* Ba1 Cu1 La1 S3 [Pnma, #62]: r2SCAN+rVV10 vibrational entropy (50 K) 25.2 J/(mol K), vibrational entropy (100 K) 74.4 J/(mol K), vibrational entropy (200 K) 154.8 J/(mol K), vibrational entropy (298 K) 208.8 J/(mol K), vibrational entropy (600 K) 310.2 J/(mol K), vibrational entropy (1000 K) 385.8 J/(mol K)
* Bi4 Ge1 Te7 [P-3m1, #164]: r2SCAN+rVV10 vibrational entropy (50 K) 130 J/(mol K), vibrational entropy (100 K) 289 J/(mol K), vibrational entropy (200 K) 482 J/(mol K), vibrational entropy (298 K) 599 J/(mol K), vibrational entropy (600 K) 806 J/(mol K), vibrational entropy (1000 K) 960 J/(mol K) [measured: standard entropy 611 J/(mol K) (298 K, EMF)]
* t-CPPD (Ca2P2O7·2H2O): r2SCAN vibrational entropy (50 K) 14 J/(mol K), vibrational entropy (100 K) 60 J/(mol K), vibrational entropy (200 K) 162 J/(mol K), vibrational entropy (298 K) 248 J/(mol K), vibrational entropy (600 K) 452 J/(mol K), vibrational entropy (1000 K) 632 J/(mol K)
* La1 P3 Sr3 [P2_13, #198]: r2SCAN+rVV10 vibrational entropy (50 K) 29.4 J/(mol K), vibrational entropy (100 K) 90.3 J/(mol K), vibrational entropy (200 K) 186.9 J/(mol K), vibrational entropy (298 K) 251.3 J/(mol K), vibrational entropy (600 K) 370.3 J/(mol K), vibrational entropy (1000 K) 458.5 J/(mol K)
* B2 Ca1 Rh3 [P6/mmm, #191]: r2SCAN vibrational entropy (50 K) 8.4 J/(mol K), vibrational entropy (100 K) 39.0 J/(mol K), vibrational entropy (200 K) 99.0 J/(mol K), vibrational entropy (298 K) 145.8 J/(mol K), vibrational entropy (600 K) 241.2 J/(mol K), vibrational entropy (1000 K) 315.0 J/(mol K)
* Ca4 Co1 O6 [R-3c, #167]: r2SCAN+U vibrational entropy (50 K) 7 J/(mol K), vibrational entropy (100 K) 38 J/(mol K), vibrational entropy (200 K) 126 J/(mol K), vibrational entropy (298 K) 207 J/(mol K), vibrational entropy (600 K) 376 J/(mol K), vibrational entropy (1000 K) 510 J/(mol K)
* Al1 As1 Ga1 Sb1 [R3m, #160]: r2SCAN+rVV10 vibrational entropy (50 K) 18.4 J/(mol K), vibrational entropy (100 K) 48.0 J/(mol K), vibrational entropy (200 K) 97.6 J/(mol K), vibrational entropy (298 K) 132.8 J/(mol K), vibrational entropy (600 K) 199.2 J/(mol K), vibrational entropy (1000 K) 249.6 J/(mol K)
* Ba2 Ge1 Te5 [Cm, #8]: r2SCAN+rVV10 vibrational entropy (50 K) 98.4 J/(mol K), vibrational entropy (100 K) 201.6 J/(mol K), vibrational entropy (200 K) 327.2 J/(mol K), vibrational entropy (298 K) 404.0 J/(mol K), vibrational entropy (600 K) 541.6 J/(mol K), vibrational entropy (1000 K) 643.2 J/(mol K)
* O6 Pt1 Sc1 Ta1 [P4_2nm, #102]: r2SCAN vibrational entropy (50 K) 9.0 J/(mol K), vibrational entropy (100 K) 36.0 J/(mol K), vibrational entropy (200 K) 100.8 J/(mol K), vibrational entropy (298 K) 159.3 J/(mol K), vibrational entropy (600 K) 291.6 J/(mol K), vibrational entropy (1000 K) 400.5 J/(mol K)
* NaSn(C2O4)F·H2O [P-1]: r2SCAN+rVV10 vibrational entropy (50 K) 25 J/(mol K), vibrational entropy (100 K) 73 J/(mol K), vibrational entropy (200 K) 161 J/(mol K), vibrational entropy (298 K) 229 J/(mol K), vibrational entropy (600 K) 379 J/(mol K), vibrational entropy (1000 K) 508 J/(mol K)
* ZrCuSiAs-type LaZnAsO: r2SCAN vibrational entropy (50 K) 14.0 J/(mol K), vibrational entropy (100 K) 44.0 J/(mol K), vibrational entropy (200 K) 94.0 J/(mol K), vibrational entropy (298 K) 128.8 J/(mol K), vibrational entropy (600 K) 195.2 J/(mol K), vibrational entropy (1000 K) 245.2 J/(mol K)
* CoFeO(PO4) [Pnma]: r2SCAN+U vibrational entropy (50 K) 6.4 J/(mol K), vibrational entropy (100 K) 29.6 J/(mol K), vibrational entropy (200 K) 84.8 J/(mol K), vibrational entropy (298 K) 134.4 J/(mol K), vibrational entropy (600 K) 245.6 J/(mol K), vibrational entropy (1000 K) 339.2 J/(mol K)
* K2 Mo1 O4 [C2/m, #12]: r2SCAN vibrational entropy (50 K) 26.6 J/(mol K), vibrational entropy (100 K) 73.5 J/(mol K), vibrational entropy (200 K) 147.0 J/(mol K), vibrational entropy (298 K) 199.5 J/(mol K), vibrational entropy (600 K) 305.9 J/(mol K), vibrational entropy (1000 K) 390.6 J/(mol K) [measured: standard entropy 199.3 J/(mol K) (298.15 K, adiabatic calorimetry)]
* Ba2InOsO6 [Fm-3m]: r2SCAN vibrational entropy (50 K) 20 J/(mol K), vibrational entropy (100 K) 73 J/(mol K), vibrational entropy (200 K) 173 J/(mol K), vibrational entropy (298 K) 250 J/(mol K), vibrational entropy (600 K) 406 J/(mol K), vibrational entropy (1000 K) 530 J/(mol K)
* Bi1 Ca2 Mg1 Sb1 [Cmc2_1, #36]: r2SCAN+rVV10 vibrational entropy (50 K) 31.0 J/(mol K), vibrational entropy (100 K) 79.5 J/(mol K), vibrational entropy (200 K) 150.5 J/(mol K), vibrational entropy (298 K) 197.0 J/(mol K), vibrational entropy (600 K) 282.0 J/(mol K), vibrational entropy (1000 K) 345.5 J/(mol K)
* Sc2AlVO6 [R3]: r2SCAN+U vibrational entropy (50 K) 4 J/(mol K), vibrational entropy (100 K) 23 J/(mol K), vibrational entropy (200 K) 87 J/(mol K), vibrational entropy (298 K) 151 J/(mol K), vibrational entropy (600 K) 298 J/(mol K), vibrational entropy (1000 K) 419 J/(mol K)